Computed values

## cubic perovskite SrGeO3
RPA@r2SCAN results
energy of formation: -2.49 eV/atom

## Ag2PdCl2F2 (Cmce, #64)
r²SCAN results
energy of formation: -0.97 eV/atom

## InGa2AlP4 (P3m1, #156)
GGA-PBEsol results
energy of formation: -0.37 eV/atom

## K2ZnSn2Se6 (P4/ncc, #130)
GGA-PBEsol results
energy of formation: -0.69 eV/atom

## PdAu3 (Imm2)
PET-MAD-S 1.6 (machine-learned potential) results
energy of formation: -0.05 eV/atom
experiment: PdAu3 (alloy, Fm-3m): formation enthalpy = -32 kJ/mol (298 K, direct reaction calorimetry)

## CaLaIr (Pnma)
r²SCAN results
energy of formation: -0.55 eV/atom

## Rb2PuI4Cl2 (C2/m, #12)
r2SCAN+U results
energy of formation: -1.67 eV/atom

## La5Ge3 (P63/mcm, #193)
PBE0 results
energy of formation: -0.85 eV/atom